First-principles data

| Crystal | Space group | Case | expt. | Theory | Remark | Result |
|---|---|---|---|---|---|---|
| GaAl3P4 | Pmm2, no. 25 | - | - | GAM | without LO-TO splitting | top zone-centre optical mode 438 cm⁻¹ |
| Fr2FeCl6 | Fm-3m, no. 225 | - | - | r2SCAN+U+rVV10 | - | total magnetic moment per atom 0.4 Bohr magnetons per atom |
| Nd2Be2SiO7 | P-421m, no. 113 | - | - | DFT (r2SCAN) | - | most intense Raman peak 292 cm⁻¹; orientationally averaged clamped-ion permittivity 3.49 |
| KMg4P3 | P4/mmm, no. 123 | - | - | AM05 | - | frequency of the lowest Γ-point optical mode (negative values denote imaginary frequencies) 36.60 cm⁻¹ |
| SbTe | P-3m1, no. 164 | - | - | HSE06+SOC | - | intrinsic Seebeck coefficient along the a axis at 300 K 69 μV/K; intrinsic Seebeck coefficient along the a axis at 600 K 51 μV/K |
| Sc4Ni2RuIn | R-3m | - | - | DFT (r2SCAN) | - | average interband contribution to Im(ε) in the 800–2500 nm range 35 |
| NiHf4S8 | C2/m, no. 12 | - | - | DFT (r2SCAN) | - | Fermi-level DOS including spin-orbit effects 0.25 per eV per atom; cohesion energy calculated with SO coupling 5.61 eV per atom |
| Mn2Ir | I4/mmm, no. 139 | - | - | DFT (r2SCAN) | - | bulk modulus B 137 GPa |
| Mn5Ge3B | P63/mcm, no. 193 | - | - | DFT (r2SCAN) | metallic, and in good metals electrons carry most of the heat | B/G ratio 1.58; P-wave velocity V_P 5.79 km/s; transverse speed of sound 3.39 km/s; average speed of sound 3.76 km/s; Debye temperature 483 K; κ_min 1.3 W m⁻¹ K⁻¹ |
| BaMg2Pt2 | I4/mmm, no. 139 | - | - | DFT (r2SCAN) | - | NN Mg–Pt separation 2.71 Å; NN Ba–Pt separation 3.38 Å |
| Cd0.1875Mg0.8125S/MgS heterostructure, strained to MgS (001) | - | - | - | HSE06+SOC | - | conduction-band offset (second layer minus the first layer) 0.403 eV; valence-band offset (first layer minus the second layer) 0.248 eV; calculated band gap E_g of the first layer 3.888 eV; calculated band gap E_g of the second layer 4.539 eV |
| BaSr2SbN | P4/mmm, no. 123 | - | - | r2SCAN+rVV10 | - | CIELAB lightness L* 62; CIE a* 0.00; b* -1; CIELAB chroma 1 |
| SrBi2Nb2O9 (strontium bismuth niobate) | Cmc21, no. 36 | N incorporated on the O sublattice, site 8b at 0.08 0.48 0.2, in the growth that favours it most | - | r2SCAN with HSE06 band edges | further charges may be stable | charge-state +3 formation energy (E_F at the VB maximum) -0.26 eV; charge-state +2 formation energy (E_F at the VB maximum) 1.17 eV; charge-state +1 formation energy (E_F at the VB maximum) 2.67 eV; charge-state 0 formation energy (E_F at the VB maximum) 3.94 eV; charge-state -1 formation energy (E_F at the VB maximum) 5.18 eV |
| CuSeO3 | Pbca | - | CuSeO3 (P21/c): ordered moment = 0.73 μB (for Cu, the larger of two copper sites' moments, at 1.5 K, by neutron diffraction, on a powder and a single crystal) | hybrid DFT (HSE06) | - | magnitude of the largest Cu magnetic moment within atomic spheres 0.76 μB |
| AgCu2Cl4 | P-42m, no. 111 | at 2 GPa | - | r2SCAN-L | doubtful: the average over energy may be far from the value at the Fermi level itself, and can even change the other way | DOS within ~0.2 eV of E_F 1.069 states/eV per atom |
| MgCd2Br6 | C2/m, no. 12 | - | - | r2SCAN+rVV10 | - | EFG tensor eigenvalue V_zz for Mg 0.18 ×10²¹ V/m²; asymmetry parameter of the electric field gradient at Mg 0.07; magnitude of the Mg quadrupole coupling constant 0.867 MHz; highest ν_NQR(Mg) 0.260 MHz; EFG tensor eigenvalue V_zz for Cd 0.92 ×10²¹ V/m²; asymmetry parameter of the electric field gradient at Cd 0.59 |
| SrBe11As2P6 | I-4m2, no. 119 | - | - | r2SCAN+rVV10 | - | cell volume per atom 14 Å3/atom |
| Hf6O12(O2) | P-1, no. 2 | - | - | r2SCAN+rVV10 | - | maximum atomic magnetic moment μ_max 0.58 μB; saturation magnetic polarisation J_s 0.00 T |
| Nb2Ni3Ga | P63/mmc, no. 194 | - | - | DFT (r2SCAN) | - | resistivity × MFP, worst axis 13.7 ×10⁻¹⁶ Ω m²; transport spin polarisation 15 % |
| Sc5Ir3 | C2/m, no. 12 | - | - | DFT (r2SCAN) | - | resistivity × MFP, worst axis 42.0 ×10⁻¹⁶ Ω m² |
| CsRbGa2As2O7 | Imm2, no. 44 | - | - | DFT (r2SCAN) | - | electron DOS effective mass 2.1 m0; effective density of states in the conduction band at 300 K 7.8e+19 cm^-3; E_CB2 − E_CB1 0.76 eV; effective mass (holes) 2.9 m0; valence band DOS mass 8.1 m0; effective density of states in the valence band at 300 K 5.8e+20 cm^-3 |
| Bi2O2S (bismuth oxysulfide) | P-3m1, no. 164 | - | - | TASK | - | calculated E_g 2.6 eV |
| YCl3 (yttrium(III) chloride) | P-31c, no. 163 | - | - | r2SCAN+rVV10 | - | strain ε of the layer when freed from the bulk 0.3 %; interlayer d-spacing of the bulk 5.92 Å; distance of closest approach between atoms of different layers 3.70 Å |
| Y2Zn6Al | C2/m | - | - | DFT (r2SCAN) | - | unscreened Drude plasma frequency ħω_p 4.90 eV; smallest principal Drude plasma energy ħω_p 4.44 eV; lowest-energy plasmon 13.40 eV; −Re(ε)/Im(ε) at a wavelength of 633 nm 0.24; absorptance averaged over the solar spectrum in the opaque limit 35 %; luminous transmittance T_lum for a 10 nm thin film 24 % |
| Sr4Se3S | P4/mmm, no. 123 | Sr monovacancy, site 1b at 0 0 0.5 | - | r2SCAN+rVV10 with HSE06 band edges | - | ε(2-/-) − E_v 0.96 eV; E_c − ε(2-/-) 2.14 eV |
| CsKS3 | Cmc21, no. 36 | - | - | r2SCAN+rVV10 | - | magnitude of the K quadrupole coupling constant 0.800 MHz; highest ν_NQR(K) 0.406 MHz |
| Zn2ZrGeN4 | Cm, no. 8 | - | - | DFT (r2SCAN) | - | E_f -0.7 eV per atom |
| InAlTe3 | R32, no. 155 | - | - | DFT (PBEsol) | - | frequency of the lowest Γ-point optical mode (negative values denote imaginary frequencies) 42.21 cm⁻¹ |
| Sr3Ga10TiO20 | C2/m, no. 12 | - | - | DFT (r2SCAN) | - | elastic stiffness constant C44 69.0 GPa; elastic stiffness constant C55 55.1 GPa; elastic stiffness constant C66 31.5 GPa; elastic stiffness constant C15 10.0 GPa; elastic stiffness constant C25 12.0 GPa; elastic stiffness constant C35 1.0 GPa |
| monoclinic HfO2 | P21/c | S on O's site next to interstitial O | - | PBE0 | S_O–O_i(+2) has rearranged away from the named sites; S_O–O_i(0) has rearranged away from the named sites | ε(0/2+) − E_v 3.30 eV |
| Zr6Rh16Si7 | Fm-3m, no. 225 | - | - | DFT (r2SCAN) | - | R(450 nm) 57 %; R(550 nm) 57 %; R(633 nm) 57 %; R(650 nm) 57 % |
| CuAuGa2O4 | P-6m2, no. 187 | H interstitial defect, in the growth that favours it most | - | r2SCAN with HSE06 band edges | - | E_form (E_F at midgap) 1.81 eV |